Calculated properties

* MgTiRh4Zn2 in P4/mmm: r2SCAN meta-GGA phonon entropy at 50 K 16.0 J/(mol K), phonon entropy at 100 K 70.4 J/(mol K), phonon entropy at 200 K 172.0 J/(mol K), phonon entropy at 298 K 243.2 J/(mol K), phonon entropy at 600 K 377.6 J/(mol K), phonon entropy at 1000 K 478.4 J/(mol K)
* MoO2 in Fm-3m: r2SCAN+U phonon entropy at 50 K 0.9 J/(mol K), phonon entropy at 100 K 6.0 J/(mol K), phonon entropy at 200 K 23.4 J/(mol K), phonon entropy at 298 K 41.4 J/(mol K), phonon entropy at 600 K 84.3 J/(mol K), phonon entropy at 1000 K 120.3 J/(mol K) [measured: MoO2 (P21/c): standard entropy 46.29 J/(mol K) (298.15 K, evaluated compilation)]
* gray As in R-3m: r2SCAN+rVV10 phonon entropy at 50 K 4.4 J/(mol K), phonon entropy at 100 K 13.1 J/(mol K), phonon entropy at 200 K 26.9 J/(mol K), phonon entropy at 298 K 36.1 J/(mol K), phonon entropy at 600 K 53.1 J/(mol K), phonon entropy at 1000 K 65.7 J/(mol K) [measured: standard entropy 35.1 J/(mol K) (α (grey), 298.15 K)]
* tetragonal MnCoAl2 in P4/mmm, tetragonal: r2SCAN meta-GGA phonon entropy at 50 K 2.8 J/(mol K), phonon entropy at 100 K 17.2 J/(mol K), phonon entropy at 200 K 56.8 J/(mol K), phonon entropy at 298 K 89.2 J/(mol K), phonon entropy at 600 K 153.6 J/(mol K), phonon entropy at 1000 K 203.6 J/(mol K)
* orthorhombic LuY7O12 in I212121, orthorhombic: r2SCAN meta-GGA phonon entropy at 50 K 20 J/(mol K), phonon entropy at 100 K 88 J/(mol K), phonon entropy at 200 K 254 J/(mol K), phonon entropy at 298 K 400 J/(mol K), phonon entropy at 600 K 710 J/(mol K), phonon entropy at 1000 K 956 J/(mol K)
* rhombohedral K2Nd2IrO7 in R-3c, rhombohedral: r2SCAN meta-GGA phonon entropy at 50 K 28 J/(mol K), phonon entropy at 100 K 91 J/(mol K), phonon entropy at 200 K 206 J/(mol K), phonon entropy at 298 K 298 J/(mol K), phonon entropy at 600 K 485 J/(mol K), phonon entropy at 1000 K 632 J/(mol K)
* orthorhombic BaPdS2 in Cmcm, orthorhombic: r2SCAN+rVV10 phonon entropy at 50 K 21.2 J/(mol K), phonon entropy at 100 K 54.0 J/(mol K), phonon entropy at 200 K 106.0 J/(mol K), phonon entropy at 298 K 141.6 J/(mol K), phonon entropy at 600 K 208.8 J/(mol K), phonon entropy at 1000 K 259.2 J/(mol K)
* rhombohedral MgSiF6 in R-3, rhombohedral: r2SCAN meta-GGA phonon entropy at 50 K 7.2 J/(mol K), phonon entropy at 100 K 31.2 J/(mol K), phonon entropy at 200 K 88.0 J/(mol K), phonon entropy at 298 K 140.0 J/(mol K), phonon entropy at 600 K 256.8 J/(mol K), phonon entropy at 1000 K 352.8 J/(mol K)
* cubic perovskite BaSnO3: r2SCAN meta-GGA phonon entropy at 50 K 8.0 J/(mol K), phonon entropy at 100 K 33.0 J/(mol K), phonon entropy at 200 K 82.0 J/(mol K), phonon entropy at 298 K 120.0 J/(mol K), phonon entropy at 600 K 198.5 J/(mol K), phonon entropy at 1000 K 260.0 J/(mol K)
* rhombohedral In6IrO12 in R-3, rhombohedral: r2SCAN meta-GGA phonon entropy at 50 K 30 J/(mol K), phonon entropy at 100 K 108 J/(mol K), phonon entropy at 200 K 270 J/(mol K), phonon entropy at 298 K 405 J/(mol K), phonon entropy at 600 K 694 J/(mol K), phonon entropy at 1000 K 925 J/(mol K)
* cubic TiMnNiAl in F-43m, cubic: r2SCAN meta-GGA phonon entropy at 50 K 2.0 J/(mol K), phonon entropy at 100 K 16.0 J/(mol K), phonon entropy at 200 K 56.0 J/(mol K), phonon entropy at 298 K 88.4 J/(mol K), phonon entropy at 600 K 153.2 J/(mol K), phonon entropy at 1000 K 203.2 J/(mol K)
* AuGaSe2 in Cc: r2SCAN+rVV10 phonon entropy at 50 K 32.0 J/(mol K), phonon entropy at 100 K 70.8 J/(mol K), phonon entropy at 200 K 126.8 J/(mol K), phonon entropy at 298 K 163.6 J/(mol K), phonon entropy at 600 K 231.6 J/(mol K), phonon entropy at 1000 K 282.0 J/(mol K)
* tetragonal SrCuF4 in I4/mcm, tetragonal: r2SCAN meta-GGA phonon entropy at 50 K 14.4 J/(mol K), phonon entropy at 100 K 48.0 J/(mol K), phonon entropy at 200 K 111.6 J/(mol K), phonon entropy at 298 K 160.8 J/(mol K), phonon entropy at 600 K 257.4 J/(mol K), phonon entropy at 1000 K 332.4 J/(mol K)
* Ga2Ti2O7 in P21/c: r2SCAN meta-GGA phonon entropy at 50 K 15 J/(mol K), phonon entropy at 100 K 54 J/(mol K), phonon entropy at 200 K 135 J/(mol K), phonon entropy at 298 K 208 J/(mol K), phonon entropy at 600 K 367 J/(mol K), phonon entropy at 1000 K 499 J/(mol K)
* monoclinic BaAgBiSe3 in P21/m, monoclinic: r2SCAN+rVV10 phonon entropy at 50 K 52.8 J/(mol K), phonon entropy at 100 K 125.4 J/(mol K), phonon entropy at 200 K 219.0 J/(mol K), phonon entropy at 298 K 276.6 J/(mol K), phonon entropy at 600 K 380.4 J/(mol K), phonon entropy at 1000 K 456.6 J/(mol K)
* SrNi(SeO4)2 in R-3: r2SCAN+U phonon entropy at 50 K 24 J/(mol K), phonon entropy at 100 K 77 J/(mol K), phonon entropy at 200 K 176 J/(mol K), phonon entropy at 298 K 257 J/(mol K), phonon entropy at 600 K 431 J/(mol K), phonon entropy at 1000 K 574 J/(mol K)
* W3MoS8 in P-6m2: r2SCAN+rVV10 phonon entropy at 50 K 17 J/(mol K), phonon entropy at 100 K 62 J/(mol K), phonon entropy at 200 K 170 J/(mol K), phonon entropy at 298 K 263 J/(mol K), phonon entropy at 600 K 452 J/(mol K), phonon entropy at 1000 K 601 J/(mol K)
* cubic CuCo4AlSe8 in F-43m, cubic: r2SCAN meta-GGA phonon entropy at 50 K 27 J/(mol K), phonon entropy at 100 K 112 J/(mol K), phonon entropy at 200 K 280 J/(mol K), phonon entropy at 298 K 402 J/(mol K), phonon entropy at 600 K 634 J/(mol K), phonon entropy at 1000 K 811 J/(mol K)
* tetragonal SrV4O9 in P4/n, tetragonal: r2SCAN+U phonon entropy at 50 K 17 J/(mol K), phonon entropy at 100 K 62 J/(mol K), phonon entropy at 200 K 167 J/(mol K), phonon entropy at 298 K 259 J/(mol K), phonon entropy at 600 K 461 J/(mol K), phonon entropy at 1000 K 629 J/(mol K)
* tetragonal K3Ta(O2)4 in I-42m, tetragonal: r2SCAN meta-GGA phonon entropy at 50 K 40 J/(mol K), phonon entropy at 100 K 108 J/(mol K), phonon entropy at 200 K 223 J/(mol K), phonon entropy at 298 K 311 J/(mol K), phonon entropy at 600 K 493 J/(mol K), phonon entropy at 1000 K 640 J/(mol K)
* triclinic NdBO3: r2SCAN meta-GGA phonon entropy at 50 K 6.0 J/(mol K), phonon entropy at 100 K 23.0 J/(mol K), phonon entropy at 200 K 58.5 J/(mol K), phonon entropy at 298 K 88.5 J/(mol K), phonon entropy at 600 K 155.0 J/(mol K), phonon entropy at 1000 K 212.5 J/(mol K)
* Cs2Te in Pnma: r2SCAN+rVV10 phonon entropy at 50 K 56.4 J/(mol K), phonon entropy at 100 K 102.0 J/(mol K), phonon entropy at 200 K 152.4 J/(mol K), phonon entropy at 298 K 181.8 J/(mol K), phonon entropy at 600 K 234.0 J/(mol K), phonon entropy at 1000 K 272.1 J/(mol K)
* hexagonal K2ReH9 in P-62m, hexagonal: r2SCAN meta-GGA phonon entropy at 50 K 29 J/(mol K), phonon entropy at 100 K 70 J/(mol K), phonon entropy at 200 K 130 J/(mol K), phonon entropy at 298 K 176 J/(mol K), phonon entropy at 600 K 293 J/(mol K), phonon entropy at 1000 K 408 J/(mol K)
* CrB-type YSi in Cmcm, orthorhombic: r2SCAN meta-GGA phonon entropy at 50 K 3.0 J/(mol K), phonon entropy at 100 K 14.8 J/(mol K), phonon entropy at 200 K 38.4 J/(mol K), phonon entropy at 298 K 55.8 J/(mol K), phonon entropy at 600 K 89.0 J/(mol K), phonon entropy at 1000 K 114.0 J/(mol K)
* monoclinic Na3Sr2TaO6 in C2/m, monoclinic: r2SCAN meta-GGA phonon entropy at 50 K 19 J/(mol K), phonon entropy at 100 K 72 J/(mol K), phonon entropy at 200 K 186 J/(mol K), phonon entropy at 298 K 278 J/(mol K), phonon entropy at 600 K 467 J/(mol K), phonon entropy at 1000 K 616 J/(mol K)
* tetragonal KReF8 in P4/nmm, tetragonal: r2SCAN meta-GGA phonon entropy at 50 K 48 J/(mol K), phonon entropy at 100 K 104 J/(mol K), phonon entropy at 200 K 192 J/(mol K), phonon entropy at 298 K 263 J/(mol K), phonon entropy at 600 K 415 J/(mol K), phonon entropy at 1000 K 537 J/(mol K)
* Mg4MnSe5 in I-4: r2SCAN+rVV10 phonon entropy at 50 K 44 J/(mol K), phonon entropy at 100 K 118 J/(mol K), phonon entropy at 200 K 244 J/(mol K), phonon entropy at 298 K 332 J/(mol K), phonon entropy at 600 K 499 J/(mol K), phonon entropy at 1000 K 625 J/(mol K)
* orthorhombic SrZnZr2N4 in Cmcm, orthorhombic: r2SCAN meta-GGA phonon entropy at 50 K 11.2 J/(mol K), phonon entropy at 100 K 44.8 J/(mol K), phonon entropy at 200 K 114.4 J/(mol K), phonon entropy at 298 K 172.8 J/(mol K), phonon entropy at 600 K 295.2 J/(mol K), phonon entropy at 1000 K 392.8 J/(mol K)
* monoclinic MnGa2S4 in C2/c, monoclinic: r2SCAN meta-GGA phonon entropy at 50 K 20.3 J/(mol K), phonon entropy at 100 K 65.1 J/(mol K), phonon entropy at 200 K 145.6 J/(mol K), phonon entropy at 298 K 205.1 J/(mol K), phonon entropy at 600 K 320.6 J/(mol K), phonon entropy at 1000 K 408.1 J/(mol K)
* orthorhombic RbH2PO2 in Pnma, orthorhombic: r2SCAN meta-GGA phonon entropy at 50 K 26.4 J/(mol K), phonon entropy at 100 K 63.0 J/(mol K), phonon entropy at 200 K 111.6 J/(mol K), phonon entropy at 298 K 144.6 J/(mol K), phonon entropy at 600 K 214.8 J/(mol K), phonon entropy at 1000 K 277.8 J/(mol K)
* tetragonal CuBe2GaSe4 in I-42m, tetragonal: r2SCAN meta-GGA phonon entropy at 50 K 22.4 J/(mol K), phonon entropy at 100 K 72.8 J/(mol K), phonon entropy at 200 K 162.4 J/(mol K), phonon entropy at 298 K 228.0 J/(mol K), phonon entropy at 600 K 358.4 J/(mol K), phonon entropy at 1000 K 457.6 J/(mol K)
* BiNbO4 in Pnna: r2SCAN meta-GGA phonon entropy at 50 K 13.8 J/(mol K), phonon entropy at 100 K 41.4 J/(mol K), phonon entropy at 200 K 94.2 J/(mol K), phonon entropy at 298 K 136.8 J/(mol K), phonon entropy at 600 K 228.0 J/(mol K), phonon entropy at 1000 K 301.2 J/(mol K) [measured: BiNbO4 (phase not stated): standard entropy 147.9 J/(mol K) (298.15 K, low-temperature heat capacity)]